## ZrHfSi2 [Pmn21, no. 31]
DFT-PBEsol results
computed VBM–CBM gap: 0.00 eV

## AgAlS2 [R-3m], -3.6% uniaxial strain along [1-100], other dimensions held
DFT-PBEsol results
computed VBM–CBM gap: 1.36 eV
experiment: AgAlS2 (I-42d): band gap = 3.19 eV (the energy of the direct band-edge exciton, at 300 K, by thermoreflectance spectroscopy, on a single crystal)

## MgGaAl [F-43m, no. 216]
hybrid DFT (HSE06) results
computed VBM–CBM gap: 0.00 eV

## monochlorogermane [Cmc21, no. 36], at 2 GPa
DD-r²SCANH results
computed VBM–CBM gap: 7.41 eV

## Ta4Co4Ir5 [I4/m, no. 87]
DFT (r2SCAN) results
computed VBM–CBM gap: 0.00 eV

## InGaTeSe [P3m1, no. 156]
hybrid DFT (HSE06) results
computed VBM–CBM gap: 0.54 eV

## FrTl2NbS4 [I-42m]
r²SCAN+rVV10 results
computed VBM–CBM gap: 2.71 eV

## CaFeCoP2 [I-4m2], on the lattice of BaFeCoP2
PBEsol+U+SOC results
computed VBM–CBM gap: 0.00 eV